{"compound": "TiTl3OF5", "space_group": "P1", "method": "r2SCAN + spin-orbit coupling", "hole-band spin splitting [meV]": 0.00, "magnitude of the conduction-band spin splitting [meV]": 40}
{"compound": "LaSn3(111) (Pm-3m) on top of Au(111) (Fm-3m)", "method": "r2SCAN+rVV10", "W_sep [J m-2]": 1.93, "smallest cross-interface atomic separation [Å]": 2.73, "work function difference (film minus the substrate) [eV]": -1.56}
{"compound": "BiAg5", "space_group": "Cmmm", "method": "r²SCAN", "stiffness coefficient c44 [GPa]": 23.3, "stiffness coefficient c55 [GPa]": 33.7, "stiffness coefficient c66 [GPa]": 23.5}
{"compound": "Ga5Zn2Ag12", "space_group": "C2/m", "method": "r²SCAN", "Fermi-level DOS projected onto Ag 4d orbitals (per eV per Ag atom)": 0.051, "Fermi-level DOS projected onto Zn 3d orbitals (per eV per Zn atom)": 0.005, "Fermi-level DOS projected onto Ga 4s orbitals (per eV per Ga atom)": 0.091, "Fermi-level DOS projected onto Ga 4p orbitals (per eV per Ga atom)": 0.45}
{"compound": "HfSr2O4", "space_group": "Pbam", "method": "r²SCAN", "stiffness coefficient c11 [GPa]": 220, "stiffness coefficient c12 [GPa]": 94.4, "stiffness coefficient c13 [GPa]": 57.3, "stiffness coefficient c22 [GPa]": 167, "stiffness coefficient c23 [GPa]": 78.7, "stiffness coefficient c33 [GPa]": 256}
{"compound": "Bi2Te3", "space_group": "R-3c", "measured": "Bi2Te3 (R-3m): refractive index = 9.2 (single crystal, at 11000 nm, 118 K, infrared); Bi2Te3 (phase not stated): refractive index = 9.2 (single crystal, in the basal plane, over 8-14 um wavelength)", "method": "r2SCAN+rVV10 shifted to the HSE06 gap", "n_⊥c (λ = 589 nm)": 5.09, "n (E ∥ c, λ = 589 nm)": 5.18}
{"compound": "CoNi4Pt5", "space_group": "P4/mmm", "method": "PET-OMat-S (machine-learned potential)", "elastic stiffness constant C44 [GPa]": 110.7, "polycrystalline Poisson's ratio ν (Hill average)": 0.311, "aggregate compressional wave velocity V_P [km/s]": 4.487, "polycrystalline transverse sound velocity [km/s]": 2.350, "θ_D^el [K]": 329.9}
{"compound": "Zn4Pd15Nb", "space_group": "P4/mmm", "method": "r²SCAN", "EFG V_zz (Nb) [×10²¹ V/m²]": -0.29, "asymmetry parameter η of the Nb EFG tensor": 0.00, "absolute value of eQV_zz/h at the niobium nucleus [MHz]": 2.23, "frequency of the uppermost Nb NQR line [MHz]": 0.372}
{"compound": "SrAg2Te2", "space_group": "Pnma", "method": "r2SCAN+rVV10 shifted to the HSE06 gap", "refractive index at 589 nm for light polarized along a": 3.66, "refractive index n_b at 589 nm": 2.97, "n (E ∥ c, λ = 589 nm)": 3.89}
{"compound": "Ta2Pb3S4", "space_group": "R-3m", "method": "vdW-DF3-opt2", "mean atomic volume [Å³ per atom]": 22.7}
{"compound": "IrK2Rb2O4", "space_group": "C2/m", "method": "r²SCAN", "⟨μ_spin(Ir)⟩ including induced moments [μB]": 3}
{"compound": "Sr3As2", "space_group": "Pnma", "method": "r2SCAN+rVV10", "remark": "without LO-TO splitting", "top zone-centre optical mode [cm^-1]": 192}
{"compound": "CoVO4", "space_group": "C2/m", "method": "r2SCAN+U", "stiffness coefficient c44 [GPa]": 65.3, "stiffness coefficient c55 [GPa]": 76.0, "stiffness coefficient c66 [GPa]": 73.0, "stiffness coefficient c15 [GPa]": -0.3, "stiffness coefficient c25 [GPa]": -5.9, "stiffness coefficient c35 [GPa]": 10.5}
{"compound": "CuGeSiP3", "space_group": "Cm", "system": "(0 1 0) surface plane", "method": "the study of adsorption in HSE06 (starting from r2SCAN's structures)", "ΔE_ads(CO) at the HSE06 level [eV]": -0.46}
{"compound": "B2S2O9", "space_group": "C2", "method": "r2SCAN+rVV10 shifted to the HSE06 gap", "RI (long-wavelength limit)": 1.62, "electronic dielectric constant": 2.64, "RI at 589 nm": 1.63, "birefringence in the long-wavelength limit": 0.036, "birefringence at 589 nm": 0.038, "Abbe number": 93}
{"compound": "Tb2BaS4", "space_group": "Pnma", "system": "600 K", "method": "r2SCAN+rVV10", "median v_g (heat carriers, highest-κ direction) [km/s]": 1.8, "median lifetime of the phonons responsible for heat conduction along the easiest heat-flow direction [ps]": 5.5}
{"compound": "In2Ga3Sb5", "space_group": "F222", "system": "Se substituting for Sb (next to 4 In and 2 Sb), 1 in 15", "method": "PBEsol", "density of states N(E) averaged over approximately E_F ± 0.4 eV [states/eV per atom]": 0.401}
{"compound": "PbAs4Se7", "space_group": "P-3m1", "method": "rev-vdW-DF2", "ΔH_f [eV/atom]": -0.18}
{"compound": "TiAuF6", "space_group": "P-1", "method": "r2SCAN+U+rVV10", "ratio of bulk modulus to shear modulus": 2.62, "v_l [km/s]": 2.92, "transverse sound velocity [km/s]": 1.47, "average elastic wave velocity v_m [km/s]": 1.65, "θ_Debye [K]": 205, "lower limit of lattice thermal conductivity [W/m·K]": 0.57}
{"compound": "Y2PdGa", "space_group": "P21/m", "method": "r²SCAN", "Fermi-level DOS projected onto Y 4d orbitals (per eV per Y atom)": 0.65, "Fermi-level DOS projected onto Pd 4d orbitals (per eV per Pd atom)": 0.14, "Fermi-level DOS projected onto Ga 4s orbitals (per eV per Ga atom)": 0.023, "Fermi-level DOS projected onto Ga 4p orbitals (per eV per Ga atom)": 0.75}
{"compound": "Nb2MoO14S2", "space_group": "R-3", "system": "(0001) surface plane", "method": "HSE06, with the vacuum from r2SCAN+rVV10", "surface HSE06 ionization potential [eV]": 10.67, "E_vac − E_CBM (HSE06, most stable face) [eV]": 7.90}
{"compound": "AmLi6O6", "space_group": "R-3m", "method": "r²SCAN", "energy above hull (E_hull) [meV per atom]": 4, "cohesive energy (E_coh) [eV/atom]": 4.38, "calculated density [g/cm³]": 4.33, "ΔH_f (incl. SOC) [eV/atom]": -2.234}
{"compound": "IrSe2", "space_group": "Pnma", "system": "holes", "method": "r2SCAN + spin-orbit coupling", "remark": "The undoped crystal's own electrons and holes change the coefficient by 10 μV/K or more up to 10²¹ per cm³ at 300 K, up to 10²¹ at 600 K and up to 10²¹ at 900 K, and the second set's often at heavier doping and lower temperature too. Those values hang on the overlap, and on giving electrons and holes the same relaxation time. r2SCAN can close a real gap. HSE06 gives these bands no gap", "Seebeck coefficient S at room temperature and doping concentration 1e+18 cm⁻³ [μV/K]": 19, "Seebeck coefficient S at room temperature and doping concentration 1e+19 cm⁻³ [μV/K]": 19, "Seebeck coefficient S at room temperature and doping concentration 1e+20 cm⁻³ [μV/K]": 22, "Seebeck coefficient S at room temperature and doping concentration 1e+21 cm⁻³ [μV/K]": 25}
{"compound": "Mo3Hf3As2P", "space_group": "P-62m", "method": "r²SCAN", "mean atomic volume [Å³ per atom]": 16.3}